crystal  symmetry  system  method  result  experiment
C17H12MnNO4  P-1, triclinic  -  r2SCAN + SOC  spin-orbit-induced spin splitting in the valence band 0.00 meV; α (VB spin splitting) 0.00 eV Å; conduction-band spin splitting 0.00 meV; conduction band spin splitting parameter α_c 0.00 eV Å  -
IrLa2Mg4Pd  Amm2, orthorhombic  -  HSE12+SOC  mean density of states in a window of roughly ±0.2 eV centred on E_F 0.450 states/eV per atom  -
GaS  P2/m  temperature: 300  Boltzmann equation in the hybrid HSE06  mean phonon thermal conductivity at 300 K from Boltzmann transport with the HSE06 hybrid functional 10.39 W/m-K; min. principal κ_L (300 K, BTE, HSE06) 5.10 W/m-K; κ_ph anisotropy ratio (max/min, 300 K, HSE06-BTE) 3.40; mode-averaged relative phonon linewidth ⟨Γ/ω⟩ (HSE06 + BTE, 300 K) 0.91 %; coherence fraction κ_C/κ_L at 300 K (HSE06, BTE) 1.25 %  GaS (P63/mmc): thermal conductivity 10 W/(m K) (single crystal, in the basal plane, 295 K, steady-state heat flow)
Al2CuNi3  P3m1, trigonal  -  DFT (LDA)  elastic stiffness coefficient c33 360.9 GPa; elastic stiffness coefficient c44 67.88 GPa; ν_VRH 0.338; speed of sound (longitudinal, polycrystalline) 6.080 km s⁻¹; transverse wave speed c_T in a polycrystalline solid 3.005 km s⁻¹; Debye temperature from elastic constants 446.6 K  -